Calculated properties

Compound	Symmetry	Method	Result	expt.
Ag2CoBr4	I-42m	r2SCAN+U+rVV10	ρ 4.84 g/cm³; energy above the lowest-energy combination of other phases 62 meV atom⁻¹	-
antifluorite Li2Se	-	DFT-PBE	direction-averaged hole mass mh (harmonic mean) 0.586 mₑ	-
NaLi5Sn2	R3m	DFT-PBEsol	ρ 3.23 g/cm³; D(EF) 0.37 per eV per atom	-
Bi2Ta3S6	P-62m	DFT (r2SCAN)	enthalpy of formation -1.02 eV atom⁻¹	-
BaMnSi	P4mm	DFT (r2SCAN)	net magnetization 0.00 μB per atom	-
Na2HgF4	Cmmm	hybrid DFT (HSE06)	calculated bandgap energy 4.23 eV	-
WAlC2	P3m1	DFT-PBEsol	lowest zone-center optical phonon frequency (negative if imaginary) 175.5 cm-1	-
RbFeSe2	C2/c	r2SCAN+rVV10	maximum local magnetic moment 3.33 Bohr magnetons; spontaneous magnetization 0.00 T	ordered moment = 2.66 μB (for Fe, by neutron diffraction)